trigonal ScTi3Sn2N2 (scandium titanium tin nitride) (P3m1)
functional: r²SCAN
G: 84.6 GPa
modulus of elasticity: 211 GPa
ν: 0.25
crystallographic density D_x: 6.28 g cm⁻³
bulk modulus (K): 138 GPa
universal elastic anisotropy (A_U): 0.05

melilite-type Ba2ZnGe2OS6
functional: r²SCAN
G: 21.4 GPa
modulus of elasticity: 55.6 GPa
ν: 0.30
crystallographic density D_x: 3.82 g cm⁻³
bulk modulus (K): 45.7 GPa
universal elastic anisotropy (A_U): 0.04
measured: density 3.85 g/cm³ (tetragonal, calculated from X-ray cell)

tetragonal BaSr2SbN (P4/mmm)
functional: r2SCAN+rVV10
G: 37.1 GPa
modulus of elasticity: 88.7 GPa
ν: 0.19
crystallographic density D_x: 5.06 g cm⁻³
bulk modulus (K): 48.2 GPa
universal elastic anisotropy (A_U): 0.16

rock-salt tantalum(IV) carbide (Fm-3m)
functional: r2SCAN+rVV10
G: 236 GPa
modulus of elasticity: 576 GPa
measured: shear modulus 216 GPa (room-temperature experiment of Brown et al. 1966), Young's modulus 537 GPa (room-temperature experiment of Brown et al. 1966)

Ni4Rh3 (C2/m)
functional: r²SCAN
G: 106 GPa
modulus of elasticity: 276 GPa
ν: 0.30
crystallographic density D_x: 10.6 g cm⁻³
bulk modulus (K): 228 GPa
universal elastic anisotropy (A_U): 0.71

orthorhombic La3SbP2 (Immm)
functional: r2SCAN+rVV10
G: 41.8 GPa
modulus of elasticity: 104 GPa
ν: 0.25
crystallographic density D_x: 5.54 g cm⁻³
bulk modulus (K): 68.9 GPa
universal elastic anisotropy (A_U): 0.88

YNi3ZnAl (P2/m)
functional: r²SCAN
G: 65 GPa
modulus of elasticity: 168 GPa

tetragonal V2W10N13 (vanadium tungsten nitride) (P4/mbm)
functional: r²SCAN
G: 218 GPa
modulus of elasticity: 539 GPa

monoclinic CuNiGe2O6 (C2/c)
functional: r2SCAN+U
G: 39.3 GPa
modulus of elasticity: 106 GPa
ν: 0.36
crystallographic density D_x: 5.53 g cm⁻³
bulk modulus (K): 112 GPa
universal elastic anisotropy (A_U): 6.9

triclinic C16H26Co2O4P2 (P-1)
functional: r2SCAN+rVV10
G: 4.9 GPa
modulus of elasticity: 12.7 GPa
ν: 0.29
crystallographic density D_x: 1.56 g cm⁻³
bulk modulus (K): 9.8 GPa
universal elastic anisotropy (A_U): 1.2

monoclinic TaNb5C6 (tantalum niobium carbide) (C2/m)
functional: r²SCAN
G: 217 GPa
modulus of elasticity: 530 GPa

Sc4Ru2ZnSn (R-3m)
functional: r²SCAN
G: 41.4 GPa
modulus of elasticity: 111 GPa
ν: 0.34
crystallographic density D_x: 6.49 g cm⁻³
bulk modulus (K): 118 GPa
universal elastic anisotropy (A_U): 0.27

hexagonal ScFe6Ge6 (scandium iron germanide) (P6/mmm)
functional: r²SCAN
G: 86.5 GPa
modulus of elasticity: 213 GPa
ν: 0.23
crystallographic density D_x: 7.53 g cm⁻³
bulk modulus (K): 133 GPa
universal elastic anisotropy (A_U): 0.27

Cr2FePt9 (P4/mmm)
functional: r²SCAN
G: 94.6 GPa
modulus of elasticity: 251 GPa
ν: 0.33
crystallographic density D_x: 17.9 g cm⁻³
bulk modulus (K): 243 GPa
universal elastic anisotropy (A_U): 0.21

triclinic C26H20Mn2N4O12P2 (P-1)
functional: r2SCAN+rVV10
G: 7.0 GPa
modulus of elasticity: 18.5 GPa
ν: 0.33
crystallographic density D_x: 1.86 g cm⁻³
bulk modulus (K): 16.3 GPa
universal elastic anisotropy (A_U): 2.7

monoclinic intermetallic Ca3Ni4Sn2 (C2/m)
functional: r²SCAN
G: 30.2 GPa
modulus of elasticity: 79.3 GPa
ν: 0.31
crystallographic density D_x: 5.39 g cm⁻³
bulk modulus (K): 68.3 GPa
universal elastic anisotropy (A_U): 1.2

tetragonal intermetallic ZrAu (P4/mmm)
functional: r2SCAN+rVV10
G: 43 GPa
modulus of elasticity: 116 GPa

CeB2O4Cl (P-1)
functional: r2SCAN+U
G: 36.3 GPa
modulus of elasticity: 94.5 GPa
ν: 0.30
crystallographic density D_x: 4.06 g cm⁻³
bulk modulus (K): 73.8 GPa
universal elastic anisotropy (A_U): 3.1

hexagonal Ti2TaGaC2 (titanium tantalum gallium carbide) (P6_3/mmc)
functional: r²SCAN
G: 130 GPa
modulus of elasticity: 316 GPa
ν: 0.22
crystallographic density D_x: 8.03 g cm⁻³
bulk modulus (K): 184 GPa
universal elastic anisotropy (A_U): 0.06

tetragonal intermetallic Sr3MgGa2 (P4/mmm)
functional: r²SCAN
G: 19.0 GPa
modulus of elasticity: 46.4 GPa
ν: 0.22
crystallographic density D_x: 3.75 g cm⁻³
bulk modulus (K): 28.0 GPa
universal elastic anisotropy (A_U): 1.2

tetragonal Sc4SnTe3 (scandium tin telluride) (I4/mmm)
functional: r2SCAN+rVV10
G: 39.9 GPa
modulus of elasticity: 100 GPa
ν: 0.26
crystallographic density D_x: 5.61 g cm⁻³
bulk modulus (K): 68.2 GPa
universal elastic anisotropy (A_U): 1.3

tetragonal Ba2Tb2Cu2Ti2O11 (P4/mmm)
functional: r²SCAN
G: 83.0 GPa
modulus of elasticity: 209 GPa
ν: 0.26
crystallographic density D_x: 6.99 g cm⁻³
bulk modulus (K): 138 GPa
universal elastic anisotropy (A_U): 0.47

VP4 (C2/c)
functional: r²SCAN
G: 62 GPa
modulus of elasticity: 148 GPa

YAlSe3 (Pm)
functional: r2SCAN+rVV10
G: 19 GPa
modulus of elasticity: 47 GPa

tetragonal intermetallic Zn2Ga2Sn (I4/mmm)
functional: r²SCAN
G: 18.2 GPa
modulus of elasticity: 50.0 GPa
ν: 0.37
crystallographic density D_x: 6.89 g cm⁻³
bulk modulus (K): 63.9 GPa
universal elastic anisotropy (A_U): 0.70

rhombohedral Ca3Y3MgTe8 (calcium yttrium magnesium telluride) (R-3m)
functional: r2SCAN+rVV10
G: 27.9 GPa
modulus of elasticity: 69.6 GPa
ν: 0.25
crystallographic density D_x: 4.98 g cm⁻³
bulk modulus (K): 45.8 GPa
universal elastic anisotropy (A_U): 0.99

Zn3Ta14S24 (P1)
functional: r²SCAN
G: 58.1 GPa
modulus of elasticity: 147 GPa
ν: 0.26
crystallographic density D_x: 7.79 g cm⁻³
bulk modulus (K): 103 GPa
universal elastic anisotropy (A_U): 0.67

hexagonal intermetallic SrMg5 (P6/mmm)
functional: r²SCAN
G: 22.1 GPa
modulus of elasticity: 53.6 GPa
ν: 0.21
crystallographic density D_x: 2.08 g cm⁻³
bulk modulus (K): 31.3 GPa
universal elastic anisotropy (A_U): 0.23

monoclinic Li2MgCrRe2B6P12 (Cm)
functional: r²SCAN
G: 88 GPa
modulus of elasticity: 213 GPa

CsCl-type strontium monotelluride
functional: r2SCAN+rVV10
G: 16.4 GPa
modulus of elasticity: 43.2 GPa
ν: 0.32
crystallographic density D_x: 5.37 g cm⁻³
bulk modulus (K): 40.2 GPa
universal elastic anisotropy (A_U): 9.5
measured: SrTe (Fm-3m): bulk modulus 40 GPa (powder, high-pressure X-ray diffraction); SrTe (rock-salt, Fm-3m): density 4.83 g/cm³

triclinic C12H12Dy2N2O16 (P-1)
functional: r2SCAN+rVV10
G: 16.7 GPa
modulus of elasticity: 43.1 GPa
ν: 0.30
crystallographic density D_x: 2.97 g cm⁻³
bulk modulus (K): 26.8 GPa
universal elastic anisotropy (A_U): 5.1

spinel zinc gallium oxide
functional: r²SCAN
G: 87 GPa
modulus of elasticity: 228 GPa
measured: Young's modulus 227 GPa (polycrystal)